Computed values

Q: What does DFT (r2SCAN) give for Ga₂Ge₄Mn₆Nb [P6/mmm, no. 191]?
A: The mass density is 7.74 g/cm3, the ΔE vs. competing phases is 73 meV atom⁻¹, the cohesion energy is 3.79 eV/atom and the electronic DOS g(EF) is 0.40 per eV per atom.

Q: What does DFT (r2SCAN) give for AlB₂Sc [R3m, no. 160]?
A: The mass density is 3.27 g/cm3, the cohesion energy is 5.42 eV/atom and the electronic DOS g(EF) is 0.314 per eV per atom.

Q: What does DFT (r2SCAN) give for double perovskite Ba₂CaMoO₆?
A: The mass density is 5.70 g/cm3 and the cohesion energy is 5.83 eV/atom.

Q: What does DFT (r2SCAN) give for GaO₆Rh₃ [R3, no. 146]?
A: The mass density is 7.59 g/cm3, the ΔE vs. competing phases is 27 meV atom⁻¹ and the cohesion energy is 4.79 eV/atom.

Q: What does DFT (r2SCAN) give for CaF₆Nb [Fm3̄m, no. 225]?
A: The mass density is 2.70 g/cm3 and the cohesion energy is 5.34 eV/atom.

Q: What does DFT (r2SCAN) give for Tm3Mg5Ir8 [Pm-3m]?
A: The mass density is 13.76 g/cm3, the ΔE vs. competing phases is 78 meV atom⁻¹ and the electronic DOS g(EF) is 0.43 per eV per atom.

Task: estimate the r²SCAN+rVV10 result for Cs2AgI [Fm-3m].
Answer: mass density 4.66 g/cm3, ΔE vs. competing phases 95 meV atom⁻¹ and cohesion energy 2.35 eV/atom

Task: estimate the r²SCAN+rVV10 result for SrPtGa4Si2 [R-3m].
Answer: mass density 6.36 g/cm3, ΔE vs. competing phases 103 meV atom⁻¹, cohesion energy 4.14 eV/atom and electronic DOS g(EF) 0.22 per eV per atom

Task: estimate the DFT (r2SCAN) result for C₃Ge₂Si [Cmc2₁, no. 36].
Answer: mass density 5.10 g/cm3, ΔE vs. competing phases 249 meV atom⁻¹ and cohesion energy 5.73 eV/atom

Task: estimate the DFT (r2SCAN) result for Ba2YGaTe5 [P-1].
Answer: mass density 5.44 g/cm3, ΔE vs. competing phases 11 meV atom⁻¹ and cohesion energy 4.04 eV/atom

Q: What does DFT (r2SCAN) give for LiNaPd₂ [P6̄m2, no. 187]?
A: The mass density is 6.56 g/cm3, the ΔE vs. competing phases is 63 meV atom⁻¹, the cohesion energy is 2.94 eV/atom and the electronic DOS g(EF) is 0.29 per eV per atom.

Task: estimate the DFT (r2SCAN) result for Ba2UO2F6 [P-1].
Answer: mass density 6.14 g/cm3 and cohesion energy 5.72 eV/atom

Q: What does DFT (r2SCAN) give for Cu₂IrK₂O₆ [C2/m, no. 12]?
A: The mass density is 5.40 g/cm3, the ΔE vs. competing phases is 64 meV atom⁻¹ and the cohesion energy is 4.11 eV/atom.

Task: estimate the DFT-PBE result for monoclinic Ba₂BiO₆Sb.
Answer: mass density 7.21 g/cm3, ΔE vs. competing phases -28 meV atom⁻¹ and cohesion energy 4.78 eV/atom

Task: estimate the r²SCAN+rVV10 result for AuBeF₅ [C2/c, no. 15].
Answer: mass density 6.07 g/cm3, ΔE vs. competing phases 119 meV atom⁻¹, cohesion energy 3.78 eV/atom and electronic DOS g(EF) 0.07 per eV per atom

Q: What does DFT (r2SCAN) give for K2Ba2Ta3O10 [I4/mmm]?
A: The mass density is 7.31 g/cm3, the cohesion energy is 6.42 eV/atom and the electronic DOS g(EF) is 0.23 per eV per atom.

Q: What does DFT (r2SCAN) give for InPd₂Sc₂ [Cmmm, no. 65]?
A: The mass density is 7.09 g/cm3, the ΔE vs. competing phases is 59 meV atom⁻¹, the cohesion energy is 4.54 eV/atom and the electronic DOS g(EF) is 0.44 per eV per atom.

Task: estimate the DFT (r2SCAN) result for RhCuH2 [P-6m2].
Answer: mass density 9.09 g/cm3, ΔE vs. competing phases 90 meV atom⁻¹, cohesion energy 3.43 eV/atom and electronic DOS g(EF) 0.41 per eV per atom

When CaP2Zn2 (P-3m1) is measured, a = 4.038, c = 6.836 Å (diffraction).
Q: What does DFT-PBEsol give for CaP₂Zn₂ [P3̄m1, no. 164]?
A: The mass density is 4.171 g/cm3, the ⟨dNN⟩ is 2.506 angstrom, the lattice parameter a is 3.987 angstrom, the c-axis lattice parameter is 6.732 angstrom and the mean distance d_avg of the 4 nearest atoms from the P site is 2.432 angstrom.

Task: estimate the hybrid DFT (HSE06) result for NPTh [Cmcm, no. 63].
Answer: mass density 8.31 g/cm3

In experiments on FeSbTe (P21/c), the density is 7.97 g/cm³ (arsenopyrite type, 298 K, X-ray density).
Task: estimate the DFT (r2SCAN) result for FeSbTe [P2₁/c, no. 14].
Answer: mass density 8.24 g/cm3, ΔE vs. competing phases 111 meV atom⁻¹ and cohesion energy 3.14 eV/atom

Task: estimate the DFT (r2SCAN) result for BCo₂HfMn [P4/mbm, no. 127].
Answer: mass density 10.49 g/cm3, cohesion energy 5.47 eV/atom and electronic DOS g(EF) 0.44 per eV per atom

Q: What does rev-vdW-DF2 give for Pt3Bi4Te2 [P31m]?
A: The mass density is 11.58 g/cm3, the ΔE vs. competing phases is 15 meV atom⁻¹ and the electronic DOS g(EF) is 0.42 per eV per atom.

Task: estimate the DFT (r2SCAN) result for Pd₂Si₂U [I4/mmm, no. 139].
Answer: mass density 9.79 g/cm3, ΔE vs. competing phases -69 meV atom⁻¹, cohesion energy 5.34 eV/atom and electronic DOS g(EF) 0.66 per eV per atom

Task: estimate the r²SCAN+rVV10 result for Cs2PdF6 [P-3m1].
Answer: mass density 5.05 g/cm3, ΔE vs. competing phases -102 meV atom⁻¹ and cohesion energy 3.66 eV/atom

Task: estimate the DFT (r2SCAN) result for anti-Ruddlesden-Popper OSb₂Sr₄.
Answer: mass density 4.72 g/cm3, ΔE vs. competing phases -72 meV atom⁻¹ and cohesion energy 3.98 eV/atom

Task: estimate the DFT (r2SCAN) result for Li6SrRh2 [P6/mmm].
Answer: mass density 3.51 g/cm3, cohesion energy 2.50 eV/atom and electronic DOS g(EF) 0.273 per eV per atom

Task: estimate the DFT (r2SCAN) result for HgOTi₃ [Pm3̄m, no. 221].
Answer: mass density 8.17 g/cm3 and electronic DOS g(EF) 0.411 per eV per atom

Task: estimate the DFT (r2SCAN) result for Ba₄O₁₀Ru₃ [Cmce, no. 64].
Answer: mass density 6.69 g/cm3, ΔE vs. competing phases -15 meV atom⁻¹ and cohesion energy 5.43 eV/atom

Task: estimate the DFT-PBE result for Pt₃Ru [Pm3̄m, no. 221].
Answer: mass density 18.80 g/cm3, ΔE vs. competing phases 64 meV atom⁻¹, cohesion energy 5.78 eV/atom and electronic DOS g(EF) 1.60 per eV per atom

Task: estimate the DFT (r2SCAN) result for NaLiO [P4/nmm].
Answer: mass density 2.57 g/cm3, ΔE vs. competing phases 8 meV atom⁻¹ and cohesion energy 3.49 eV/atom

Experimentally, B12Zr (Fm-3m) has a density of 3.63 g/cm³ (D2f (UB12 type), X-ray density).
Q: What does DFT (r2SCAN) give for B₁₂Zr [Fm3̄m, no. 225]?
A: The mass density is 3.63 g/cm3, the ΔE vs. competing phases is 17 meV atom⁻¹, the cohesion energy is 6.38 eV/atom and the electronic DOS g(EF) is 0.10 per eV per atom.